r2SCAN+DMFT at 600 K with a fixed double counting and no 4f levels on trivalent Ce, paramagnetic, from the conductivity under 0.5 eV gives Ce₂Co₁₅Ni₂ (No. 166) a plasma energy of the conductivity under 0.5 eV by DMFT of 5.13 eV.

DFT-r2SCAN predicts that Li₃YSc₂S₃Te₃ (No. 157) ((101̄0) in-plane biaxial strain of +1.6%) has a lowest optical phonon at the zone centre (negative if imaginary) of 70.05 cm⁻¹.

r2SCAN+rVV10 gives V2GeSi3 (Amm2) a density of states within about 0.2 eV of the Fermi level of 0.396 states/eV per atom.

DFT-r2SCAN predicts that Sc₃AgZn₈ (No. 160) has an interband ε2 (0.5 eV) of 105, an interband ε2 (0.75 eV) of 63, an interband ε2 (1 eV) of 51, an interband ε2 (1.25 eV) of 34, an interband ε2 (1.5 eV) of 27 and an interband ε2 (2 eV) of 16.

DFT-HSE06 gives the Oᵢ-Oᵢ associate in α-quartz silica a binding energy (positive if they attract) (O_i(0) + O_i(+1) → O_i–O_i(+1)) of 1.69 eV, a binding energy (positive if they attract) (O_i(0) + O_i(0) → O_i–O_i(0)) of 1.98 eV, a binding energy (positive if they attract) (O_i(-1) + O_i(0) → O_i–O_i(-1)) of 1.87 eV and a binding energy (positive if they attract) (O_i(-1) + O_i(-1) → O_i–O_i(-2)) of 0.77 eV.

DFT-HSE06 gives Na₂CeNpS₄ (No. 10) a theoretical least direct gap of 2.09 eV.

DFT-r2SCAN predicts that CaNi₄Si (No. 62) (nonmagnetic calculation) has a density of 5.96 g/cm³, a cohesive energy of 4.60 eV/atom and a states at Fermi level of 0.585 per eV per atom.

r2SCAN+D3(BJ)-ATM predicts that the Sb_Te defect (next to 2 Ba and 2 La) in BaLa₂Te₄ (No. 63) (1 out of 16) (remark: doubtful: it includes the strain energy of another functional's geometry) has a substitution energy of 2.37 eV.

r2SCAN+U gives Mg₂V₃O₈ (No. 12) (T = 600 K) a frequency below which heat is carried (50%) of 89 cm-1 and a frequency below which heat is carried (90%) of 259 cm-1.

DFT-r2SCAN predicts that Zr2Ti2CrN5 (Cm) (spins parallel) has a magnetic moment of 0.25 μB per atom.

DFT-r2SCAN gives Hf₃AuCN (No. 164) a states at the Fermi level of 0.28 per eV per atom.

DFT-r2SCAN gives Co₂In₂Si₃ (No. 164) a largest atomic moment of 0.95 μB and a size of the spin polarisation at Fermi level of 1 %.

r2SCAN+rVV10 gives CaBiInBr6 (P-31c) a mean Bader basin volume (Ca) of 13.8 Å³, a mean Bader basin volume (Bi) of 22.1 Å³, a mean Bader basin volume (In) of 31.3 Å³ and a mean Bader basin volume (Br) of 41.7 Å³.

DFT-r2SCAN predicts that InSb2Se4Br (C2/m) has a volume of 28.8 Å³ per atom. In the lab, it shows a volume of 27.35 Å³/atom (293 K, diffraction).

DFT-r2SCAN gives Ta₄FeP (No. 124) a field gradient Vzz (Ta) of 14.3 ×10²¹ V/m², a field gradient's asymmetry (Ta) of 0.69, a quadrupole coupling size (Ta) of 1099 MHz, a highest NQR line (Ta) of 224 MHz, a field gradient Vzz (Fe) of 2.30 ×10²¹ V/m² and a field gradient's asymmetry (Fe) of 0.00.

DFT-r2SCAN predicts that Cd₃Hg₂S₄Te (No. 44) ((100) in-plane biaxial strain of +1.5%) has an energy relative to the unstrained cell of 3.084 meV/atom and a mean in-plane stress, positive in tension of 1.205 GPa.